First-principles data

Task: estimate the hybrid DFT (HSE06) result for a Sn self-interstitial (Sn(i)) in calcium tin arsenide Ca5Sn2As6 (#55).
Answer: (2+/0) charge transition level above the VBM 0.30 eV, (2+/0) charge transition level below the CBM 0.50 eV, (0/1-) charge transition level above the VBM 0.37 eV, (0/1-) charge transition level below the CBM 0.43 eV, (1-/2-) charge transition level above the VBM 0.65 eV and (1-/2-) charge transition level below the CBM 0.15 eV

Task: estimate the hybrid DFT (HSE06) result for the Zn 2p3/2 core level of Zn2BaSi2O7 (#63).
Answer: binding energy relative to the valence band maximum 1016.35 eV

Task: estimate the DFT (r2SCAN) result for MgPo (#186).
Answer: D_calc 5.25 g/cc, energy above the convex hull of competing phases -402 meV/atom and E_coh 2.72 eV atom⁻¹
As measured, MgPo (NiAs type, P63/mmc) has a density of 6.7 g/cm³ (calculated from lattice parameters).

Task: estimate the r2SCAN+rVV10 result for BaCaRh2Si2 (P4mm).
Answer: ΔHf -0.8 eV atom⁻¹

Task: estimate the SCAN result for ordered In0.25Al0.75Sb (#115) (with the lattice vectors of GaAl3Sb4).
Answer: average electron effective mass 0.33 mₑ

Task: estimate the DD-RSH-CAM result for O vacancy in corundum-type Mg4Ta2O9 (P-3c1) (site 6f at 0.29 0 0.25) (remark: further charges may be stable).
Answer: 300 K emission peak width (FWHM) for capture of a VBM hole by the +1 charge state 0.79 eV

Task: estimate the r2SCAN+rVV10 result for the barium palladium phosphide Ba2PdP (#11).
Answer: density of electronic states at εF 0.68 per eV per atom

Q: What does DFT (r2SCAN) give for the neutral Hf vacancy (VHf) in hafnium nickel silicide HfNiSi (#62) (Hf-rich limit)?
A: The formation energy without structural relaxation is 4.46 eV and the net magnetic moment change Δμ is 0.0 μ_B.

Task: estimate the r2SCAN with HSE06 band edges result for a Hg self-interstitial (Hg(i)) in mercury beryllium selenide HgBeSe2 (#33).
Answer: number of unpaired electrons in the +2 charge state 0.00, number of unpaired electrons in the +1 charge state 1, number of unpaired electrons in the 0 charge state 0.00 and number of unpaired electrons in the -1 charge state 1

Q: What does DFT-LDA give for cubic GaMn3 (#225)?
A: The electronic DOS in a window of about ±0.2 eV centered on the Fermi energy is 1.162 states/eV per atom, the average Fermi velocity is 1.662 10⁵ m/s, the spin polarization near EF is 81.67 % and the largest local magnetic moment (spin contribution) is 1.968 μ_B.
When GaMn3 (I4/mmm) is measured, the ordered moment is 3 μB (powder, for Mn, neutron diffraction).

Q: What does DFT (r2SCAN) give for Sr3In2Sn4 (C2/m)?
A: The In–Sn nearest-neighbor distance is 2.89 Å, the nearest-neighbour spacing d(Sn–Sn) is 2.95 Å and the Sr–Sn nearest-neighbor distance is 3.31 Å.

Q: What does r2SCAN+rVV10 give for the lithium barium uranium selenide Li3Ba2USe6 (#12)?
A: The volume is 28 Å^3/atom.

Task: estimate the r2SCAN+U+rVV10 result for Mn2K3Br2Cl5 (#139).
Answer: mean Bader charge on potassium atoms 0.88 e, mean Bader charge on manganese atoms 1.44 e, mean Bader charge on bromine atoms -0.78 e and mean Bader charge on chlorine atoms -0.79 e

Task: estimate the DFT (PBEsol) result for the nickel copper gold selenide Ni2CuAuSe8 (#12).
Answer: volume 19 Å^3/atom

Q: What does DFT (r2SCAN) give for the Sc-Mg-Rh compound Sc6MgRh5 (#71)?
A: The main component Vzz of the EFG tensor at Mg is 0.36 ×10²¹ V/m², the ηQ(Mg) is 0.99, the Mg quadrupolar coupling constant CQ (absolute value) is 1.73 MHz and the highest pure quadrupole resonance frequency of magnesium is 0.459 MHz.

Task: estimate the DFT (r2SCAN) result for the Ca-Mg-Pt compound Ca2MgPt2 (#15).
Answer: free-carrier plasma energy without interband screening 3.46 eV, minimum unscreened plasma energy over polarizations 2.62 eV, ħω of the lowest plasmon 8.48 eV, Q_LSP (−ε′/ε″) at 633 nm 0.21, solar energy absorption of an opaque layer 43 % and luminous transmittance of a 10 nm thick film 35 %

Task: estimate the DFT (r2SCAN) result for TiNi6In (P4/mmm).
Answer: optical absorption per unit volume of a small spherical particle in water between 400 and 700 nm 13 μm²/μm³ and optical absorption per unit volume of a small spherical particle in water between 700 and 1350 nm 2.5 μm²/μm³

Q: What does r2SCAN+rVV10 give for the Rb-Pd-Bi compound Rb2PdBi2 (#63)?
A: The energy separation between the two highest valence bands is 0.00 eV.

Task: estimate the DFT (r2SCAN) result for the strontium calcium tin oxide SrCa3Sn4O12 (#6) (remark: signs depend on the cell's orientation).
Answer: r11 Pockels coefficient -0.21 pm/V, r62 Pockels coefficient 0.20 pm/V, r51 Pockels coefficient 0.17 pm/V, r42 Pockels coefficient 0.15 pm/V, r31 Pockels coefficient 0.10 pm/V and r53 Pockels coefficient 0.08 pm/V

Task: estimate the HISS result for Mo2NbC2N (#38).
Answer: Debye temperature (elastic) 849.9 K

Q: What does r2SCAN+rVV10 give for L12 VRh3(110)/rhombohedral Bi2Se3(0001) (remark: this method failed a lab check: work of separation)?
A: The work of separation W_sep is 2.20 J/m².

Task: estimate the r2SCAN+rVV10 with HSE06 band edges result for Sr incorporated on the Rb sublattice (SrRb) in rubidium gold bromide RbAuBr4 (#14) (in equilibrium with the host's decomposition products) (remark: further charges may be stable).
Answer: formation energy (EF = Eg/2) 0.38 eV

Q: What does r2SCAN+rVV10 give for PdTa2Se4S2 (#12)?
A: The elastic tensor component C11 is 38.0 GPa, the elastic tensor component C12 is 12.6 GPa, the elastic tensor component C13 is 19.5 GPa, the elastic tensor component C22 is 161 GPa, the elastic tensor component C23 is 24.8 GPa and the elastic tensor component C33 is 149 GPa.

Task: estimate the r2SCAN+rVV10 with HSE06 band edges result for rhombohedral InSe(0001) grown on cubic Si(110), coincidence cell 3.
Answer: valence band offset (InSe relative to Si) 0.373 eV and conduction band offset (InSe relative to Si) 0.381 eV

Task: estimate the r2SCAN+rVV10 result for AgAuTe2Se2 (P2/c).
Answer: elastic tensor component C44 17.4 GPa, elastic tensor component C55 26.2 GPa, elastic tensor component C66 24.5 GPa, elastic tensor component C15 -2.3 GPa, elastic tensor component C25 -7.0 GPa and elastic tensor component C35 4.3 GPa

Q: What does hybrid DFT (HSE06) give for the indium aluminum oxide In5Al7O18 (#17)?
A: The calculated Eg (direct) is 4.46 eV, the D_calc is 5.56 g/cc and the energy above the convex hull of competing phases is 46 meV/atom.

Task: estimate the MACE-MPA-0 (machine-learned potential) result for Au2SnSb (R-3m).
Answer: min. optical phonon freq. at Γ (imag. as negative) 70.66 cm^-1

Q: What does r2SCAN+rVV10 give for MnSbS2Br (#12) (temp. 300 K)?
A: The κL is 1.5 W/m·K, the isotopically pure κph is 1.5 W/m·K, the lattice thermal conductivity at a grain size of 100 nm is 1.2 W/m·K, the phononic thermal diffusivity is 0.90 mm²/s, the isochoric heat capacity per unit volume is 1.71 MJ/(m³ K) and the anharmonic linewidth/frequency (heat-capacity-weighted, %) is 4.7.

Task: estimate the HISS result for GeTe2 (P-3m1) (on the lattice of PtTe2).
Answer: min. optical phonon freq. at Γ (imag. as negative) 114.6 cm^-1

Task: estimate the DFT (r2SCAN) result for the (0001) facet of silver subfluoride (Ag2F).
Answer: surface energy per unit area 0.8 J/m²

Task: estimate the hybrid DFT (HSE06) result for the rubidium calcium beryllium sulfide Rb2CaBe2S4 (#12).
Answer: calculated Eg (direct) 3.98 eV and calculated SOC-corrected band gap 3.94 eV

Q: What does DFT (r2SCAN) give for Sc2MoRh9 (P4/mmm)?
A: The Mo quadrupolar coupling constant CQ (absolute value) is 0.256 MHz and the highest pure quadrupole resonance frequency of molybdenum is 0.077 MHz.